Simulation summary

DFT-HSE06 gives F<sub>4</sub>MgO<sub>4</sub>V<sub>3</sub> (No. 6) a calculated E<sub>gap</sub> of 1.8 eV.
DFT-r2SCAN predicts that B<sub>6</sub>Ho<sub>2</sub>Re (No. 55) (remark: 4f levels left out) has a calculated E<sub>gap</sub> of 0.0 eV.
HSE06+D3(BJ) gives β-O<sub>5</sub>V<sub>2</sub> a calculated E<sub>gap</sub> of 3.0 eV. In experiments on O5V2 (orthorhombic Pmmn), the optical gap is 2.11 eV (powder, 300 K, UV-vis diffuse reflectance).
G0W0 with spin-orbit coupling predicts that Sr4Zr3O10 (Fmm2) has a calculated E<sub>gap</sub> of 5.5 eV.
DFT-HSE06 predicts that LaCrCl2F4 (I4/mmm) has a calculated E<sub>gap</sub> of 4.1 eV.
DFT-HSE06 gives Nb4Pd3Se12 (C2/m) a calculated E<sub>gap</sub> of 0.0 eV.
DFT-r2SCAN gives AlTa3N6 (Pna21) a calculated E<sub>gap</sub> of 1.8 eV.
DFT-HSE06 gives Cu<sub>4</sub>MgP<sub>2</sub> (No. 136) a calculated E<sub>gap</sub> of 0.0 eV.
DFT-HSE06 predicts that AcIInO<sub>6</sub> (No. 149) has a calculated E<sub>gap</sub> of 0.5 eV.
DFT-HSE06 gives double perovskite CuIrLa<sub>2</sub>O<sub>6</sub> (No. 2) a calculated E<sub>gap</sub> of 0.8 eV.
DFT-HSE06 gives Br<sub>8</sub>Mn<sub>3</sub>V (No. 166) a calculated E<sub>gap</sub> of 3.8 eV.
DFT-HSE06 predicts that CrIn<sub>2</sub>O<sub>6</sub>Sc (No. 146) has a calculated E<sub>gap</sub> of 3.6 eV.
DFT-HSE06 gives Pb<sub>2</sub>Pd (No. 140) a calculated E<sub>gap</sub> of 0.0 eV. In experiments on it, the band gap is 0 eV (C16, a metal, no gap).
HSE06+D3 gives BiSe<sub>3</sub>Si (No. 162) a calculated E<sub>gap</sub> of 1.4 eV.
DFT-HSE06 gives AuCa<sub>2</sub>P<sub>2</sub>Pt (No. 187) (+3% biaxial strain in the (001) plane) a calculated E<sub>gap</sub> of 0.0 eV.
DFT-HSE06 gives MnN<sub>2</sub>Sr (No. 4) a calculated E<sub>gap</sub> of 0.7 eV.
r2SCAN+U gives CsCr(SO4)2 (P-3) a calculated E<sub>gap</sub> of 3.4 eV.
DFT-r2SCAN predicts that LaYS2F2 (P4mm) has a calculated E<sub>gap</sub> of 1.8 eV.
G0W0 with spin-orbit coupling predicts that AuBaLaS<sub>3</sub> (No. 63) has a calculated E<sub>gap</sub> of 2.8 eV.
r2SCAN+rVV10 predicts that Ba<sub>2</sub>CrS<sub>4</sub> (No. 62) has a calculated E<sub>gap</sub> of 0.5 eV.
HSEsol gives N<sub>4</sub>OsRu (No. 31) (2 + 2 superlattice) a calculated E<sub>gap</sub> of 0.0 eV.
DFT-HSE06 predicts that KNa2CuF8 (P-1) has a calculated E<sub>gap</sub> of 2.0 eV.
r2SCAN+rVV10 predicts that BiMnRbTe<sub>3</sub> (No. 11) has a calculated E<sub>gap</sub> of 1.6 eV.
DFT-HSE06 gives CHf<sub>3</sub>N<sub>4</sub>Zr<sub>2</sub> (No. 107) a calculated E<sub>gap</sub> of 0.0 eV.